compound, symmetry, method, result
Yb3Al2O5F2, I4/mmm, "the Hubbard-I limit (on PBEsol, with multiplets scaled to measurement)", valence of the f ion in the Hubbard-I limit 2
PaOs2Si2 (protactinium osmium silicide), I4/mmm, "the Hubbard-I limit (on PBEsol, with multiplets scaled as the lanthanides' are)", valence of the f ion in the Hubbard-I limit 4; energy to transfer an electron from the valence band to the f shell (Hubbard-I) 2.1 eV
LuUCN, P4/mmm, "the Hubbard-I limit (on PBEsol, with multiplets scaled as the lanthanides' are)", valence of the f ion in the Hubbard-I limit 4; energy to transfer an electron from the valence band to the f shell (Hubbard-I) 2.0 eV